Simulation summary

1. NaCu2MnBr6 (#15): r²SCAN+U+rVV10 principal component of the electric field gradient at the sodium site 0.19 ×10²¹ V/m², η of the EFG at Na 0.75, Na quadrupolar coupling magnitude 0.488 MHz, maximum sodium nuclear quadrupole resonance (NQR) frequency 0.266 MHz, principal component of the electric field gradient at the copper site 2.60 ×10²¹ V/m², η of the EFG at Cu 0.52
2. SrCaMg4Ga2Sn2 (Amm2): DFT (PBEsol) lowest optical phonon frequency at Γ (imaginary shown as negative) 67.02 cm-1
3. Tl2(SH)Cl (P21/m): r²SCAN+rVV10 energy above the hull (EAH) 22 meV atom⁻¹, atomisation energy per atom 2.93 eV atom⁻¹, crystal density 6.41 g/cm³, formation energy per atom including spin-orbit coupling -0.584 eV atom⁻¹
4. Fe2Pt3Cu (#123): r2SCAN meta-GGA ε_1 at 633 nm -4.1, imaginary part of the relative permittivity at 633 nm 28
5. BiCu3O2(SeO3)2Cl (#59): r²SCAN+U+rVV10 average volume per atom 14.6 A^3/atom [experimental value: volume = 14.73 Å³/atom (diffraction)]
6. SrPd4O8 (#166), +3% biaxial strain in the (0001) plane: PBEsol+DMFT largest paramagnetic-state d-shell local moment at long times 1.461 Bohr magnetons, max. instantaneous d moment 1.606 Bohr magnetons
7. Mg8PdZn2 (#12): r2SCAN meta-GGA bare Drude plasma energy 6.04 eV, minimum unscreened plasma energy over polarizations 5.66 eV, position of the lowest plasmon resonance 11.48 eV, plasmonic quality factor −ε_1/ε_2 at 633 nm 1.2, fraction of incident sunlight absorbed by an opaque specimen 21 %, T_lum (film thickness 10 nm) 18 %
8. CuGaTeSe (#160), mobile holes (h⁺): r²SCAN with spin–orbit coupling (remark: The undoped crystal's own electrons and holes change the coefficient by 10 μV/K or more up to 10²⁰ per cm³ at 300 K, up to 10²¹ at 600 K and up to 10²¹ at 900 K, and the second set's often at heavier doping and lower temperature too. Those values, of which some even have their sign reversed, hang on the overlap, and on giving electrons and holes the same relaxation time. r2SCAN can close a real gap. HSE06 gives these bands no gap) absolute Seebeck coefficient S(T = 900 K) at doping level N = 1e+18 cm⁻³ -61 uV/K, absolute Seebeck coefficient S(T = 900 K) at doping level N = 1e+19 cm⁻³ -60 uV/K, absolute Seebeck coefficient S(T = 900 K) at doping level N = 1e+20 cm⁻³ -56 uV/K, absolute Seebeck coefficient S(T = 900 K) at doping level N = 1e+21 cm⁻³ 7 uV/K
9. AlB2-type yttrium diboride (#191): LAK average DOS within approximately ±0.4 eV of the Fermi level 0.273 states/eV per atom
10. Mg3MoAs4 (#31): DFT (PBEsol) lowest optical phonon frequency at Γ (imaginary shown as negative) 24.80 cm-1
11. V2CrGa2 (#12): r2SCAN meta-GGA number of 4p electrons per gallium atom in filled states 2.5, centroid of the occupied Ga 4p PDOS (E_F = 0) -3.41 eV
12. Y2ScAuO (#123): r2SCAN meta-GGA L* (CIELAB colour) 78, colour parameter a* -8, CIE 1976 b* coordinate 8, chroma C* 11
13. BaPdAs (#187): r²SCAN+rVV10 E_f -1.07 eV atom⁻¹
14. rutile germanium dioxide, +1.5% shear strain between [001] and [110]: vdW-DF-C09 lowest optical phonon frequency at Γ (imaginary shown as negative) 93.43 cm-1
15. Sn3TeS5 (#24): Meep, on r²SCAN+rVV10 with the gap of HSE06 extinction ratio of the wire-grid polariser at a wavelength of 193 nm 26.5 dB, wire-grid transmission for the passed polarisation at 193 nm 28 %
16. La2Ir3PtAl4(100) slab (#115), top layer LaIr2Al2, then LaIrPtAl2 and, on the other side, top layer LaIrPtAl2, then LaIr2Al2: r2SCAN meta-GGA average surface energy 1.52 J m-2, mean tensile surface stress τ (in-plane average) 1.9 N/m
17. La2C (#64): r²SCAN+rVV10 number of 5d electrons per lanthanum atom in filled states 2.1, number of 4f electrons per lanthanum atom in filled states 0.2, centroid of the occupied La 4f PDOS (E_F = 0) -1.71 eV, number of 2p electrons per carbon atom in filled states 3.0, centroid of the occupied C 2p PDOS (E_F = 0) -1.95 eV
18. BaMnSe2 (#14): r²SCAN+rVV10 stiffness coefficient c44 20.6 GPa, stiffness coefficient c55 17.7 GPa, stiffness coefficient c66 25.4 GPa, stiffness coefficient c15 1.0 GPa, stiffness coefficient c25 -4.4 GPa, stiffness coefficient c35 -0.4 GPa
19. Hf2Cu (#12): r2SCAN meta-GGA average partial charge on hafnium by Bader partitioning 0.73 e, average partial charge on copper by Bader partitioning -1.45 e
20. fresnoite-type Rb2V3O8: Boltzmann equation in r²SCAN+U (remark: without scattering by spins) r2SCAN+U Boltzmann-transport phonon thermal conductivity anisotropy factor (highest/lowest direction) at T = 300 K 3.05, smallest principal value of the lattice thermal conductivity tensor at 300 K from the Boltzmann transport equation with r²SCAN+U 0.42 W/m-K, isotropically averaged lattice contribution to the thermal conductivity at 300 K (DFT+U, r2SCAN functional) 0.994 W/m-K
21. Cu2Al2TeS3 (#5), at 300 K: r2SCAN meta-GGA size of cubic forces relative to harmonic forces in per cent for classical thermal motion 20, four-phonon percentage of the total scattering rate of heat-carrying phonons 13, coherences' conductivity κ_C as a percentage of total lattice thermal conductivity 2
22. Mg2IBr3 (P-3m1): r²SCAN+rVV10 E(VB) − E(VB−1) 0.00 eV
23. MnNiAu (#63): r²SCAN with spin–orbit coupling orbital contribution to the Ni magnetic moment with spins oriented along the a axis 0.032 Bohr magnetons, orbital contribution to the Au magnetic moment with spins oriented along the a axis 0.011 Bohr magnetons, μ_orb of Ni (spins ∥ b) 0.042 Bohr magnetons, μ_orb of Au (spins ∥ b) 0.016 Bohr magnetons
24. CuScZrSe4 (Imma), holes: HSE06 with spin–orbit coupling peak relaxation-time-normalized power factor at 300 K 4.7 ×10¹⁰ W/(m K² s), peak relaxation-time-normalized power factor at 600 K 15 ×10¹⁰ W/(m K² s), peak relaxation-time-normalized power factor at 900 K 32 ×10¹⁰ W/(m K² s)